Laboratory data

compound	unit-cell volume (experimental) [Å³]
Li3TaO4 (P2/c, Z = 2, diffraction)	150.4
Sr3Fe2O5 (Immm, 20 atoms per cell, synchrotron powder X-ray diffraction)	290.9